crystal & space group & case & method & remark & result & measured \\
\hline
tetragonal B$_2$O$_3$ & P4$_1$2$_1$2, no. 92 & - & DD-r2SCANH & - & excess of the least direct gap over the band gap by DD-r2SCANH 0.26 eV & - \\
hexagonal AlB$_2$ & P6/mmm, no. 191 & (10$\bar{1}$0)-plane biaxial strain: +2.25% & rSCAN & - & energy relative to the unstrained cell 12.00 meV/atom; mean in-plane stress, positive in tension 9.777 GPa & - \\
B2 RhAl & - & under 6 GPa & DFT-r2SCAN & - & density of states within about 0.2 eV of the Fermi level 0.226 states/eV per atom; mean Fermi velocity 6.343 10⁵ m/s; Drude plasma energy (mean over directions) 5.040 eV; resistivity times mean free path, ρλ (mean over directions) 17.28 10⁻¹⁶ Ω m² & - \\
hexagonal GaAl$_2$N$_3$ & P6$_3$mc, no. 186 & applied [1$\bar{1}$00]–[0001] shear of +5.4% & revPBE+D3(BJ) & - & calculated band gap 2.95 eV & GaAl2N3 (alloy, P63mc): band gap 4.87 eV (film, optical transmittance and reflectance) \\
high-temperature Li$_3$InBr$_6$ & - & - & HSEsol & - & volume 25.0 Å³ per atom & - \\
trigonal SrAlGeH & P3m1, no. 156 & - & PBE0@PBE & - & calculated band gap 1.70 eV & - \\
trigonal ScAlN$_2$ & P3m1, no. 156 & (0001)-plane biaxial strain: +1.6% & SevenNet-l3i5 (machine-learned potential) & - & lowest optical phonon at the zone centre (negative if imaginary) 202.8 cm⁻¹ & - \\
triclinic Rb$_2$FeI$_4$ & P$\bar{1}$, no. 2 & - & r2SCAN+U & - & calculated band gap 2.72 eV & - \\
tetragonal IrCuAl$_2$ & P4/mmm, no. 123 & fixed NiCuAl$_2$ cell & DFT (LDA) & without LO-TO splitting & highest zone-center phonon 456 cm⁻¹ & - \\
orthorhombic MnCrTe$_2$I & Pnma, no. 62 & - & r2SCAN+rVV10 & - & density 5.95 g/cm³; energy above competing phases 91 meV/atom; cohesive energy 3.23 eV/atom; states at Fermi level 0.20 per eV per atom & - \\
trigonal TiNbN$_2$ & P$\bar{3}$m1, no. 164 & - & DFT-PBE & - & density of states within about 0.2 eV of the Fermi level 0.375 states/eV per atom & - \\
Ba3Ge2O4Te3 & R3m & - & r2SCAN with independent particles and G0W0's gap, where absorption reaches 1 per μm & 0.52 eV above the gap & photon energy at which absorption reaches 1 per μm 3.63 eV & - \\
rock-salt CaSe & - & (001)-plane biaxial strain: -1.2% & PBEsol on HSE06 bands+SOC & - & electron mobility at 300 K (mean over directions) 82.02 cm²/(V s); electron mobility at 300 K (in the strained plane, on average) 81.03 cm²/(V s); electron mobility at 300 K (normal to the strained plane) 83.98 cm²/(V s); hole mobility at 300 K (mean over directions) 49.37 cm²/(V s); hole mobility at 300 K (in the strained plane, on average) 51.82 cm²/(V s); hole mobility at 300 K (normal to the strained plane) 44.48 cm²/(V s) & - \\
tetragonal YOCl & P4/nmm, no. 129 & - & DFT-r2SCAN & - & formation energy -3.42 eV per atom & formation enthalpy -1020 kJ/mol, or -3.53 eV/atom (powder, 298 K, oxide melt drop solution calorimetry) \\
tetragonal LiPdTe & P4/nmm, no. 129 & - & r2SCAN+rVV10 & - & density 6.98 g/cm³; cohesive energy 3.53 eV/atom; states at Fermi level 0.509 per eV per atom & - \\
Sr2Au2O5 & P42/m & - & DFT-r2SCAN & - & calculated band gap 0.10 eV & - \\
monoclinic YH$_2$Br & P2$_1$/m, no. 11 & - & r2SCAN+rVV10 & - & volume 15.6 Å³ per atom & - \\
orthorhombic WNiIr & Ama2, no. 40 & - & DFT-r2SCAN & - & density 17.86 g/cm³; cohesive energy 6.77 eV/atom; states at Fermi level 0.74 per eV per atom & - \\
orthorhombic CsRbAu & Cmcm, no. 63 & - & DFT-r2SCAN & - & spin polarisation of the current, negative for the minority spin 0.0 % & - \\
orthorhombic Li$_5$CuN$_2$ & Pmmm, no. 47 & - & DFT-r2SCAN & - & density 2.46 g/cm³; cohesive energy 3.06 eV/atom & - \\
Tl2HgBr4 & Pbam & - & r2SCAN+rVV10 & - & lowest optical vibration at Γ 17 cm⁻¹; highest vibration at Γ, with the longitudinal shift 179 cm⁻¹; mean frequency of the polar vibrations 34 cm⁻¹ & - \\
tetragonal B$_2$NAs & P$\bar{4}$m2, no. 115 & (001)-plane biaxial strain: -1% & GFN1-xTB (tight binding) & - & volume 9.4 Å³ per atom & - \\
trigonal Na$_2$Mn$_3$F$_{12}$ & P312, no. 149 & - & r2SCAN+U & - & volume 12.3 Å³ per atom & - \\
hexagonal TaN & P6$_3$/mmc, no. 194 & - & DFT-PBE & - & resistivity times mean free path, ρλ (in the basal plane) 15.10 10⁻¹⁶ Ω m²; resistivity times mean free path, ρλ (along c) 16.23 10⁻¹⁶ Ω m² & - \\